DFT results

At the r2SCAN with the coupling to phonons level, cubic VC shows an electronic specific heat coefficient γ calculated with r2SCAN of 5.02 mJ/(mol K²). In the lab, it shows a Sommerfeld coefficient of 3.14 mJ/(mol K²) (nearly stoichiometric, composition closest to 1:1). According to r2SCAN with the coupling to phonons, PdBi2 (space group I4/mmm) has an electronic specific heat coefficient γ calculated with r2SCAN of 6.81 mJ/(mol K²). When it is measured, the Sommerfeld coefficient is 7.56 mJ/(mol K²) (β, single crystal, specific heat). According to r2SCAN with the coupling to phonons, MgB2 (space group Cmmm) has an electronic specific heat coefficient γ calculated with r2SCAN of 2.07 mJ/(mol K²). Experiment gives MgB2 (P6/mmm) a Sommerfeld coefficient of 2.7 mJ/(mol K²) (normal state, from fields up to 16 T, specific heat). At the r2SCAN with the coupling to phonons level, Bi3Sr (space group Pm-3m) shows an electronic specific heat coefficient γ calculated with r2SCAN of 9.82 mJ/(mol K²). Measurements on it find a Sommerfeld coefficient of 10.24 mJ/(mol K²) (from the heat capacity, on a single crystal).